DFT results

- zinc-blende BeSe: PET-OMAD-S (machine-learned potential) volume 16.9 Å³/atom
- Li4ZnN2 [R-3m]: DFT (r2SCAN) volume 10.2 Å³/atom
- SeO2 [Pmc21]: r2SCAN+rVV10 volume 15.5 Å³/atom [experimental value: SeO2 (P42/mbc): volume 14.75 Å³/atom (286 K, diffraction)]
- BiTa2Se4 [R-3m]: r2SCAN+D4 volume 23.1 Å³/atom
- B2 ZrRu [Pm-3m], -3% equibiaxial strain in (001): WC volume 16.4 Å³/atom [experimental value: unstrained ZrRu (Pm-3m): volume 17.16 Å³/atom (diffraction)]
- BaV3Sb5 [Cmmm]: DFT (r2SCAN) volume 26.3 Å³/atom
- Cs3NiO2(O2)2 [C2/c]: r2SCAN+U volume 23.0 Å³/atom
- Ca2Ir3Ga [R-3m]: DFT (r2SCAN) volume 17.8 Å³/atom
- Fe3AlO6 [R3m]: DFT (r2SCAN) volume 10.3 Å³/atom
- NbOs3B2 [P6/mmm]: DFT (r2SCAN) volume 12.5 Å³/atom
- NaMnZnSb2 [P3m1]: DFT (r2SCAN) volume 25.9 Å³/atom
- YScAlN3 [P3m1], -1% biaxial strain in the (0001) plane: DFT (r2SCAN) volume 11.2 Å³/atom
- Cs2PdI4Cl2 [I4/mmm]: DFT (r2SCAN) volume 39.3 Å³/atom
- Li2PtSb [F-43m]: DFT-PBEsol volume 15.5 Å³/atom
- ScAl3N4 [P3m1]: DFT-PBE volume 11.6 Å³/atom
- Li5Ni2O2F5 [I4/mmm]: r2SCAN+U volume 8.5 Å³/atom
- B3 ZnO: DFT-PBE volume 12.3 Å³/atom [experimental value: ZnO (P63mc): volume 11.90 Å³/atom (293 K, diffraction)]
- AuPTe [P2_1]: r2SCAN+rVV10 volume 25.1 Å³/atom
- NbVO5 [Pna2_1]: hybrid DFT (HSE06) volume 16.3 Å³/atom
- WPtGe2 [Fm-3m]: DFT-PBEsol volume 14.9 Å³/atom
- YNi2B2C [I4/mmm]: MACE-MPA-0 (machine-learned potential) volume 10.8 Å³/atom
- Si2GeSn [P-4m2], -1% equibiaxial strain in (001): DFT-PBE volume 24.6 Å³/atom
- SrB2C6 [P6/mmm]: DFT (r2SCAN) volume 12.5 Å³/atom
- AgCuGa [P3m1]: PET-OMat-S (machine-learned potential) volume 15.6 Å³/atom
- Bi2Se3 [Imm2]: r2SCAN+rVV10 volume 30.5 Å³/atom [experimental value: Bi2Se3 (R-3m): volume 28.38 Å³/atom (diffraction)]
- PdRh2TiTe6 [P-31c], NM calculation: DFT (r2SCAN) volume 24.4 Å³/atom
- NaNbN2 [Fd-3m]: r2SCAN+rVV10 volume 11.4 Å³/atom
- Pt2Si [I4/mmm], at 4 GPa: DFT (r2SCAN) volume 15.2 Å³/atom [experimental value: Pt2Si (I4/mmm) at ambient pressure: volume 15.49 Å³/atom (diffraction)]
- CaAl2Si2 [P-3m1]: DFT (r2SCAN) volume 21.0 Å³/atom [experimental value: volume 21.11 Å³/atom (diffraction)]
- SrCa2 [I4/mmm]: DFT (r2SCAN) volume 47.4 Å³/atom
- CuAl [P4/mmm]: DFT-PBE volume 13.5 Å³/atom [experimental value: CuAl (C2/m): volume 14.03 Å³/atom (diffraction)]
- Lu2MnAu2 [P4/mbm]: DFT (r2SCAN) volume 21.7 Å³/atom